| crystal | symmetry | case | method | cell volume per atom [Å³/atom] | experiment |
|---|---|---|---|---|---|
| Ag2ZnSiO4 | Pc | ε_biax = +1.6% in the (001) plane | GGA-PBEsol | 13 | unstrained Ag2ZnSiO4 (Pc): volume 12.98 Å³/atom (diffraction) |